Calculated properties

According to DFT (r2SCAN), CsCo4S4 in Cmmm has a net magnetization of 0.56 μB/atom.
According to DFT (r2SCAN), ZnGa4P4S in Imm2 has a net magnetization of 0.00 μB/atom.
As measured, GdNi3 (R-3m) has a net moment of 1.64 μB/atom (roughly). At the DFT (PBE) level, GdNi3 in R-3m shows a net magnetization of 1.70 μB/atom.
According to r2SCAN+rVV10, Rb3(NO2)I2 in P1 has a net magnetization of 0.00 μB/atom.
According to r2SCAN+rVV10, LiZrSe2 in P-3m1 has a net magnetization of 0.00 μB/atom.
At the DFT (r2SCAN) level, LiTlO in R-3m shows a net magnetization of 0.00 μB/atom.
According to DFT (r2SCAN), CuTi3O3 in Pm-3m (remark: the magnetic order is undecided) has a net magnetization of 0.06 μB/atom.
According to r2SCAN+U, BaFe3(PO4)3 in Imma (remark: the magnetic order is undecided) has a net magnetization of 0.00 μB/atom.
At the DFT (r2SCAN) level, CoAu2Ga6 in I4/mmm shows a net magnetization of 0.00 μB/atom.
According to DFT (r2SCAN), Zr3GeO8 in I-42m has a net magnetization of 0.00 μB/atom.
At the r2SCAN+D4 level, LaBi3O4Te2 in C2/m shows a net magnetization of 0.00 μB/atom.
According to DFT (r2SCAN), HfAuAl in P-6m2 has a net magnetization of 0.00 μB/atom.
According to DFT (r2SCAN), Co3NiB4 in Pm has a net magnetization of 0.00 μB/atom.
At the DFT (r2SCAN) level, HfOsSi in F-43m shows a net magnetization of 0.00 μB/atom.
At the DFT (r2SCAN) level, Ca2Co2Si in Immm shows a net magnetization of 0.39 μB/atom.
According to hybrid DFT (HSE06), Cs2AgF6 in I4/mmm has a net magnetization of 0.00 μB/atom.
According to r2SCAN+rVV10, KHgCl3 in P4/mmm has a net magnetization of 0.00 μB/atom.
At the DFT (r2SCAN) level, Mn4Al in P21/m shows a net magnetization of 0.00 μB/atom.
At the optB86b-vdW level, 4H-PbI2 in P63mc shows a net magnetization of 0.00 μB/atom.
At the DFT (r2SCAN) level, LuBeF5 in I212121 shows a net magnetization of 0.00 μB/atom.
At the DFT (r2SCAN) level, TaBeB in Pnma shows a net magnetization of 0.00 μB/atom.
According to r2SCANh, CaYH5 in P4/mmm has a net magnetization of 0.00 μB/atom.
According to DFT (r2SCAN), TiRuTe in F-43m has a net magnetization of 0.00 μB/atom.
At the hybrid DFT (HSE06) level, AgGaSe2 in P-4m2 shows a net magnetization of 0.00 μB/atom.